1. orthorhombic YGe(010)/orthorhombic BaB₂Se₆(001) stack: r2SCAN+rVV10 with HSE06 band edges (remark: this method failed a lab check: a barrier's change between two metals on one substrate) n-type SBH 0.66 eV, p-type SBH 1.93 eV
2. Sn₂HgAs₂ (01-13) (No. 164): r2SCAN+rVV10 surface energy 0.49 J/m²
3. Sr2MnTiO6 (Fm-3m), at 300 K: r2SCAN+U frequency at 50% cumulative lattice thermal conductivity for 100 nm grains 179 1/cm, frequency at 90% cumulative lattice thermal conductivity for 100 nm grains 379 1/cm
4. Ba₈Sb₄H₂O (No. 139): r2SCAN+rVV10 electric field gradient Vzz at O 5.95 ×10²¹ V/m², quadrupole asymmetry parameter for oxygen 0.00, O quadrupolar coupling constant CQ (absolute value) 3.68 MHz, O NQR frequency ν_NQR (highest line) 1.10 MHz, electric field gradient Vzz at H -0.05 ×10²¹ V/m², quadrupole asymmetry parameter for hydrogen 0.00
5. AlW₂Si₃ (No. 99): DFT-r2SCAN shear modulus of elasticity 158 GPa, Young's modulus 381 GPa, negative ratio of transverse to axial strain 0.21, crystallographic density Dx 9.59 g/cm^3, hydrostatic bulk modulus 216 GPa, universal anisotropic index 1.1
6. Hf2W2N3 (Imm2): DFT-PBEsol lowest zone-centre optic mode frequency (negative when imaginary) 100.1 1/cm, λ 1.052, electron mean free path (EMFP) at 300 K 2.122 nm
7. BiRuO4 (P1): DFT-HSE06 ΔHf -0.99 eV/atom
8. Au₂Pt₅Mg (No. 139): DFT-r2SCAN average Bader volume per Mg atom 4.9 Å^3, average Bader volume per Pt atom 17.7 Å^3, average Bader volume per Au atom 16.4 Å^3
9. CoIrV (No. 194): SG4 lowest zone-centre optic mode frequency (negative when imaginary) 121.1 1/cm
10. gadolinite-(Y) (FeBe₂Y₂Si₂O₁₀), at 600 kelvin: r2SCAN+U frequency at 50% cumulative lattice thermal conductivity for 100 nm grains 92 1/cm, frequency at 90% cumulative lattice thermal conductivity for 100 nm grains 458 1/cm
11. IrCuAsO₆ (No. 163): DFT-r2SCAN (remark: has imaginary modes) largest imaginary phonon frequency -60 1/cm
12. LaOs4As12 (Im-3): DFT-r2SCAN DOS at EF 0.53 per eV per atom
13. P63/mmc Ti3Al(10-10) on Pnnm InS(010): r2SCAN+rVV10 (remark: this method failed a lab check: work of separation) work per unit area to separate the interface into two free surfaces 3.11 J/m²
14. Si(111)–ReSi interface: r2SCAN with HSE06 band edges n-type SBH 0.395 eV, p-type SBH 0.724 eV
15. SnIrY (No. 189): DFT-r2SCAN free-carrier plasma energy without interband screening 3.43 eV, minimum unscreened ħω_p over polarizations 2.84 eV, lowest plasmon energy 14.99 eV, solar absorptance at zero transmittance 50 %, VLT (10 nm film) 28 %, width of the photon-energy range with hyperbolic dispersion 0.00 eV
16. C15 Cr₂Nb: PBE+D3 incompressibility 243 GPa; vs measured: bulk modulus 229.4 GPa (experiment quoted from Chu et al. 1995)